ordered GaTe0.5S0.5 (R3m) | sX-LDA | computed band gap: 1.08 eV
CaCu2Ga (Pna21) | r²SCAN | computed band gap: 0.00 eV
vanadium(IV) selenide (Fmm2) | HSE | computed band gap: 0.70 eV
CaHgIn2 (I4/mmm) | r²SCAN | computed band gap: 0.00 eV
HfNAt (Pmmn), ultrathin sheet, N = 2 layers | sX-LDA | computed band gap: 1.56 eV
chromium diarsenide (C2/m), under uniaxial strain of +4.5% in the [001] direction, other dimensions fixed | HSEsol | computed band gap: 0.00 eV
magnesium ultraphosphate (P21/c) | HSE | computed band gap: 7.31 eV
Y2Sb (I4/mmm) | r²SCAN+rVV10 | computed band gap: 0.00 eV
Cd2HgSTe2 (C2) | r²SCAN0 | computed band gap: 1.73 eV
Mg3Y3PtSi2 (P-62m) | HSE12s | computed band gap: 0.00 eV
ordered In0.25Al0.75P0.5Sb0.25As0.25 (Amm2), under an applied pressure of 1.5 GPa | HISS+SOC | computed band gap: 0.68 eV
CoCrLa2O6 (R-3) | PBEsol+SOC (remark: doubtful: the gap is so narrow that the bands may be crossed or inverted) | computed band gap: 0.13 eV
Bi4Ni4Ti3 (I-42m) | r²SCAN | computed band gap: 0.57 eV
AlBaLiAs2 (C2/m) | r²SCAN | computed band gap: 1.01 eV
SnNaN (P63mc) | HSE | computed band gap: 1.79 eV
CdZnMg4S6 (C2/m), under an applied pressure of 5 GPa | r²SCAN+rVV10 | computed band gap: 2.20 eV
sylvanite (AuAgTe4) | HSEsol | computed band gap: 0.00 eV; vs experiment: band gap = 0 eV (metallic, no gap)
Co10Sr12O27 (P1) | HSE | computed band gap: 2.35 eV
lead pyroarsenate (Imma) | HSE | computed band gap: 2.08 eV
AgVF6 (C2/m) | r²SCAN | computed band gap: 1.10 eV
C7H15NO5 (P21) | HSE | computed band gap: 6.71 eV
In4Sb3Bi (P-43m) | HSE | computed band gap: 0.00 eV
URh2Rb2S6 (C2/m) | r²SCAN | computed band gap: 0.36 eV
(001)-oriented Sc4O5 surface (I4/m), slab thickness = 6.5 Å | HSE | computed band gap: 0.00 eV